Computed values

- ordered InSe0.75S0.25 (#31): r2SCAN+rVV10 dE_g/dP -480 meV/GPa, calculated volume deformation potential of the band gap aV 6.57 eV, bulk modulus 13.7 GPa
- Sr(OH)2 (Pnma): r²SCAN dE_g/dP 97.3 meV/GPa, calculated volume deformation potential of the band gap aV -4.17 eV, calculated volume deformation potential of the minimum direct band gap -4.50 eV, bulk modulus 42.8 GPa
- ZnCo2F6 (P-31m): r2SCAN+U dE_g/dP 28.1 meV/GPa, calculated volume deformation potential of the band gap aV -3.02 eV, calculated volume deformation potential of the minimum direct band gap -3.02 eV, logarithmic derivative of the magnetic moment with respect to volume 0.00, bulk modulus 107 GPa
- Zn(HSeO3)2·2H2O (#14): r2SCAN+rVV10 dE_g/dP 10.0 meV/GPa, calculated volume deformation potential of the band gap aV -0.24 eV, bulk modulus 23.7 GPa
- cesium magnesium hydride (CsMgH3) (#166): r²SCAN dE_g/dP 117 meV/GPa, calculated volume deformation potential of the band gap aV -2.93 eV, calculated volume deformation potential of the minimum direct band gap -2.95 eV, bulk modulus 24.9 GPa
- SrLa3Mn3CrO12 (#146): r2SCAN+U dE_g/dP -9.6 meV/GPa, calculated volume deformation potential of the band gap aV 1.72 eV, logarithmic derivative of the magnetic moment with respect to volume 0.34, bulk modulus 179 GPa
- C6H12BNO6 (#20): r2SCAN+rVV10 dE_g/dP -22.8 meV/GPa, calculated volume deformation potential of the band gap aV 0.41 eV, calculated volume deformation potential of the minimum direct band gap 0.41 eV, bulk modulus 17.8 GPa
- cesium gold oxide (Cs3AuO) (#194): r2SCAN+rVV10 dE_g/dP -17.8 meV/GPa, calculated volume deformation potential of the band gap aV 0.26 eV, calculated volume deformation potential of the minimum direct band gap 0.24 eV, bulk modulus 14.5 GPa
- Ca2FeO3Cl (#129): r2SCAN+U dE_g/dP -4.8 meV/GPa, calculated volume deformation potential of the band gap aV 0.28 eV, calculated volume deformation potential of the minimum direct band gap 0.13 eV, logarithmic derivative of the magnetic moment with respect to volume 0.04, bulk modulus 58.1 GPa
- anatase HfO2: r²SCAN dE_g/dP 7.3 meV/GPa, calculated volume deformation potential of the band gap aV -1.40 eV, calculated volume deformation potential of the minimum direct band gap -1.95 eV, bulk modulus 193 GPa [measured: HfO2 (PbCl2 type, Pnma): bulk modulus = 340 GPa]
- C24H32CuN8O4S2 (P-1): r2SCAN+rVV10 dE_g/dP 55.5 meV/GPa, calculated volume deformation potential of the band gap aV -0.87 eV, calculated volume deformation potential of the minimum direct band gap -0.56 eV, bulk modulus 15.6 GPa
- LaFeAsO (P4/nmm): r²SCAN dE_g/dP -23.5 meV/GPa, calculated volume deformation potential of the band gap aV 1.88 eV, calculated volume deformation potential of the minimum direct band gap 2.01 eV, logarithmic derivative of the magnetic moment with respect to volume 0.51, bulk modulus 80.1 GPa [measured: bulk modulus = 100 GPa (powder)]
- bismuth magnesium sulfide (Bi4MgS7) (#8): r2SCAN+rVV10 dE_g/dP -37.1 meV/GPa, calculated volume deformation potential of the band gap aV 1.40 eV, calculated volume deformation potential of the minimum direct band gap 1.40 eV, bulk modulus 37.8 GPa
- Y11Ta5O28 (C2/m): r²SCAN dE_g/dP 1.6 meV/GPa, calculated volume deformation potential of the band gap aV -0.29 eV, bulk modulus 180 GPa
- C22H46N6S2 (#2): r2SCAN+rVV10 dE_g/dP -2.4 meV/GPa, calculated volume deformation potential of the band gap aV 0.03 eV, calculated volume deformation potential of the minimum direct band gap -0.20 eV, bulk modulus 11.8 GPa
- zinc manganese selenide (Zn4MnSe5) (#160): r²SCAN dE_g/dP 61.3 meV/GPa, calculated volume deformation potential of the band gap aV -3.82 eV, calculated volume deformation potential of the minimum direct band gap -3.82 eV, logarithmic derivative of the magnetic moment with respect to volume 0.16, bulk modulus 62.3 GPa
- strontium manganese oxide (Sr3Mn2O8) (#166): r2SCAN+U dE_g/dP 3.9 meV/GPa, calculated volume deformation potential of the band gap aV -0.35 eV, calculated volume deformation potential of the minimum direct band gap -0.34 eV, logarithmic derivative of the magnetic moment with respect to volume 0.14, bulk modulus 89.7 GPa
- yttrium silver tin sulfide (Y3Ag3SnS8) (#166): r²SCAN dE_g/dP -44.1 meV/GPa, calculated volume deformation potential of the band gap aV 2.62 eV, calculated volume deformation potential of the minimum direct band gap 2.74 eV, bulk modulus 59.4 GPa
- LuAl3C3 (P63/mmc): r²SCAN dE_g/dP -12.5 meV/GPa, calculated volume deformation potential of the band gap aV 2.15 eV, calculated volume deformation potential of the minimum direct band gap 1.60 eV, bulk modulus 172 GPa
- BaWO3(SeO3) (#14): r²SCAN dE_g/dP -16.5 meV/GPa, calculated volume deformation potential of the band gap aV 0.95 eV, calculated volume deformation potential of the minimum direct band gap -0.08 eV, bulk modulus 57.6 GPa
- SrP8N14 (Cmcm): r²SCAN dE_g/dP 18.2 meV/GPa, calculated volume deformation potential of the band gap aV -2.40 eV, calculated volume deformation potential of the minimum direct band gap -2.40 eV, bulk modulus 132 GPa
- copper indium gallium selenide (CuInGa4Se8) (#111): r2SCAN+rVV10 dE_g/dP 70.1 meV/GPa, calculated volume deformation potential of the band gap aV -3.29 eV, calculated volume deformation potential of the minimum direct band gap -2.86 eV, bulk modulus 46.9 GPa
- yttrium nitride (YN) (#194): r²SCAN dE_g/dP -7.3 meV/GPa, calculated volume deformation potential of the band gap aV 1.00 eV, calculated volume deformation potential of the minimum direct band gap 1.97 eV, bulk modulus 137 GPa
- C16H12CoN8 (#2): r2SCAN+rVV10 dE_g/dP -79.8 meV/GPa, calculated volume deformation potential of the band gap aV 1.00 eV, calculated volume deformation potential of the minimum direct band gap 0.99 eV, logarithmic derivative of the magnetic moment with respect to volume -0.01, bulk modulus 12.5 GPa